Simulation summary

According to r2SCANh, wurtzite GaP in P63mc, hexagonal has a calculated band gap of 2.24 eV. Measurements on GaP (P63mc) find a band gap of 2.19 eV (nanostructure, film, 10 K, photoluminescence excitation).
At the DFT-PBEsol level, tetragonal TiSiC2 in P-4m2, tetragonal (biaxial ε∥ = +2%, (110) plane) shows a shear modulus (Hill average) of 51.97 GPa, a Young's modulus (Hill average) of 142.2 GPa, an energy relative to the unstrained cell of 4.497 meV/atom, a mean in-plane stress, positive in tension of 3.029 GPa and a Poisson's ratio (Hill average) of 0.368.
At the DFT-PBEsol level, orthorhombic LiCa2Mg2B3N6 in Fmmm, orthorhombic shows a static dielectric constant of 17.3.
At the DFT-r2SCAN level, orthorhombic Mg13Ni4Sn in Immm, orthorhombic shows a formation energy of -0.08 eV/atom.
According to DFT-r2SCAN, orthorhombic SrNi4PtSb3 in Amm2, orthorhombic has a net magnetic moment of 0.00 μB/atom.
At the DFT-r2SCAN level, KInS2 in R-3m shows a density of 3.77 g/cm³.
At the DFT-r2SCAN level, tetragonal Ba2ReO4 in I4/mmm, tetragonal shows a net magnetic moment of 0.00 μB/atom.
According to DFT-HSE06, rhombohedral RbPO3 in R3m, rhombohedral has a calculated least direct gap of 6.53 eV, a density of 2.64 g/cm³ and an energy above competing phases of 34 meV/atom.
According to DFT-r2SCAN, cubic Mn2RuRh in Fm-3m, cubic has a formation energy of -0.25 eV/atom.
At the r2SCAN+rVV10 level, monoclinic Be(BF4)F in P21, monoclinic shows a net magnetic moment of 0.00 μB/atom.
At the DD-r2SCANH with spin-orbit coupling level, tetragonal KSbF6 in P42/mcm, tetragonal shows an excess of the least direct gap over the band gap by DD-r2SCANH of 0.00 eV.
According to DFT-r2SCAN, cubic Li3PS4 in I-43m, cubic has a calculated least direct gap of 2.39 eV.
According to PET-OMAD, anharmonic (SCPH) (on a structure that the potential relaxed and DFT didn't), orthorhombic MgMoO4 in Cmcm, orthorhombic (temperature: 300) has a lowest static frequency in the superlattice at 300 K by SCPH in a learned potential of 59 cm⁻¹, a static frequency of the softest mode that doubles the cell at 300 K by SCPH in a learned potential of 79 cm⁻¹, an anharmonicity σ at 300 K by SCPH in a learned potential of 0.19, a vibrational free energy at 300 K by SCPH in a learned potential of 47.2 meV per atom and a temperature from which it is stable by SCPH in a learned potential of 0.0 K.
At the VASP (PBE+U) level, the Ca impurity in 1000-nm-thick Ga19In17N36 with a doping concentration of 3 × 10¹⁶ cm⁻³ shows a level above the valence edge of 0.4879 eV, an open-circuit voltage of 1.34 V and a solar efficiency of 22.2 %.
According to PBEsol, Reuss's bound at 300 K, tetragonal LiGeBO4 in I-4, tetragonal has a Reuss bulk modulus at 300 K by PBEsol of 87 GPa.
According to DFT-r2SCAN, tetragonal MgPbS2 in P4/mmm, tetragonal has a volume of 22.8 Å³/atom.
At the DFT-PBE level, monoclinic Be2B2O5 in C2/c, monoclinic shows a net magnetic moment of 0.00 μB/atom.
At the PET-OMat-S (machine-learned potential) level, wurtzite ZnS in P63mc, hexagonal (uniaxial strain ∥ [0001]: +0.5%) shows a lowest optical phonon at the zone centre (negative if imaginary) of 75.78 cm⁻¹.
According to DFT-HSE06, tetragonal LuOI in P4/nmm, tetragonal has a calculated least direct gap of 4.57 eV.
At the DFT-r2SCAN level, monoclinic Ga2HfO4 in P2/m, monoclinic shows a volume of 14.3 Å³/atom.
At the HSE06+D3 level, Cd(NH3)2Br2 in Cmm2 shows a calculated least direct gap of 4.63 eV, a density of 3.51 g/cm³ and an energy above competing phases of -44 meV/atom.
According to SevenNet-0 (machine-learned potential), ceria (CeO2) in Fm-3m (remark: without LO-TO splitting) has a highest zone-center phonon frequency of 410 cm-1. When it is measured, the highest zone-centre phonon is 465 cm⁻¹ (fluorite).
According to DFT-HSE06, Rb3ZnP2H in Cm has a calculated least direct gap of 2.06 eV.
According to DFT-r2SCAN, tetragonal Li2TiVO4 in I-4m2, tetragonal has a density of 4.28 g/cm³, a cohesive energy of 5.72 eV/atom and a states at Fermi level of 0.16 per eV per atom.
At the r2SCAN+rVV10 level, monoclinic In2Te2BrCl in Pm, monoclinic shows a static dielectric constant of 10.3.
At the DFT-PBEsol level, antifluorite Na2S shows a bulk modulus of 30 GPa. Experimentally, it has a bulk modulus of 49.4 GPa (antifluorite, isothermal, literature value used as model input).
At the DFT-r2SCAN level, RuIrCuPt in P4mm shows a formation energy of -0.04 eV/atom.
At the DFT-PBEsol level, tetragonal HfNbCN in I41md, tetragonal (remark: without LO-TO splitting) shows a highest zone-center phonon frequency of 638 cm-1.
According to isotropic Eliashberg theory in r2SCAN, CuAu-type MgIn has a superconducting temperature by isotropic Eliashberg theory of 0.7 K.
At the DFT-PBE level, cubic Li2MgPt in F-43m, cubic shows a density of 6.24 g/cm³, an energy above competing phases of 0 meV/atom, a cohesive energy of 3.09 eV/atom and a states at Fermi level of 0.31 per eV per atom.
At the DFT-r2SCAN level, cubic MgNb3O3 in Pm-3m, cubic shows a formation energy of -1.67 eV/atom.
According to DFT-r2SCAN, rhombohedral Rb2Fe4O9 in R-3m, rhombohedral (remark: the magnetic order is undecided) has a largest atomic moment of 3.11 μB, a magnetisation of 0.10 T, a size of the spin polarisation at Fermi level of 100 % and a lead of parallel spins over the best other order of -47 meV per magnetic atom.